## AgYb (CsCl type, Pm-3m, Z = 1, 298 K)
Experimental results
volume of the unit cell: 49.78 Å³

## InN (P63mc, Z = 2)
Experimental results
volume of the unit cell: 62.18 Å³

## Ni(HO)2 (P-3m1, 5 atoms per cell, X-ray powder diffraction)
Experimental results
volume of the unit cell: 38.97 Å³

## CaS (Fm-3m, 8 atoms per cell, diffraction)
Experimental results
volume of the unit cell: 184.2 Å³

## BaMn2Bi2 (ThCr2Si2-type tetragonal, I4/mmm, 10 atoms per cell, 300 K, powder XRD)
Experimental results
volume of the unit cell: 296.1 Å³

## NdMnAsO (P4/nmm, Z = 2, quoted from Nientiedt et al. 1997)
Experimental results
volume of the unit cell: 145.8 Å³

## Ni2Ga3 (β', trigonal or hexagonal, P-3m1, 5 atoms per cell)
Experimental results
volume of the unit cell: 69.49 Å³

## ErAg(PSe3)2 (P-31c, Z = 2, 298 K, powder X-ray diffraction)
Experimental results
volume of the unit cell: 502.5 Å³

## CePt2In7 (body-centered tetragonal, I4/mmm, Z = 2, diffraction)
Experimental results
volume of the unit cell: 460.2 Å³

## MnO (rocksalt, Fm-3m, Z = 4, 298 K)
Experimental results
volume of the unit cell: 87.97 Å³

## CeGa2 (AlB2 type, P6/mmm, Z = 1)
Experimental results
volume of the unit cell: 69.06 Å³

## Sn (tetragonal, I41/amd, 4 atoms per cell, powder, 298 K, X-ray diffraction)
Experimental results
volume of the unit cell: 108.2 Å³

## Ca4Si6Pb6Cl2O21 (P63/m, Z = 2, diffraction)
Experimental results
volume of the unit cell: 1168 Å³

## Tm (hcp, P63/mmc, 2 atoms per cell, 298 K)
Experimental results
volume of the unit cell: 60.56 Å³

## PbSe (halite, Fm-3m, Z = 4, 298 K)
Experimental results
volume of the unit cell: 229.7 Å³

## Al2Cu (I4/mcm, 12 atoms per cell, diffraction)
Experimental results
volume of the unit cell: 179.5 Å³

## CdSe (wurtzite, P63mc, 4 atoms per cell, 298 K)
Experimental results
volume of the unit cell: 112.2 Å³

## Co2AlTi (L2_1 (Heusler), Fm-3m, Z = 4)
Experimental results
volume of the unit cell: 199.9 Å³

## K2Se (cF12, Fm-3m, 12 atoms per cell)
Experimental results
volume of the unit cell: 454.8 Å³

## Bi2Sr2Ca2Cu3O10 (2223, tetragonal, I4/mmm, 38 atoms per cell, oxygen content nominal)
Experimental results
volume of the unit cell: 541.4 Å³

## Al4Fe2Si5O18 (Cccm, 116 atoms per cell, 298 K, diffraction)
Experimental results
volume of the unit cell: 1572 Å³

## WS2 (3R, R3m, hexagonal axes, 9 atoms per cell)
Experimental results
volume of the unit cell: 159.6 Å³

## LaPd3S4 (cubic NaPt3O4 type, Pm-3n, Z = 2, 300 K, powder XRD)
Experimental results
volume of the unit cell: 306.1 Å³

## Sb3Ir (Im-3, 32 atoms per cell, diffraction)
Experimental results
volume of the unit cell: 792.3 Å³

## Co3S4 (spinel, Fd-3m, Z = 8)
Experimental results
volume of the unit cell: 834.8 Å³

## AgReO4 (I41/a, Z = 4, 295 K, neutron powder diffraction)
Experimental results
volume of the unit cell: 341.1 Å³

## Hf (hcp, P63/mmc, 2 atoms per cell, 298 K)
Experimental results
volume of the unit cell: 45.05 Å³

## PrCo2B2 (body-centred tetragonal, I4/mmm, Z = 2, polycrystal, XRD Rietveld refinement)
Experimental results
volume of the unit cell: 128.9 Å³

## Zr4Fe2N (eta (filled Ti2Ni type), Fd-3m, 112 atoms per cell)
Experimental results
volume of the unit cell: 1816 Å³

## Cs8ZrMo6O24 (C2/m, 78 atoms per cell, diffraction)
Experimental results
volume of the unit cell: 1573 Å³

## LiCO4N4H4 (C2/c, 112 atoms per cell, 153 K, diffraction)
Experimental results
volume of the unit cell: 1022 Å³

## Nd2TeO2 (I4/mmm, Z = 2, powder X-ray diffraction)
Experimental results
volume of the unit cell: 207.7 Å³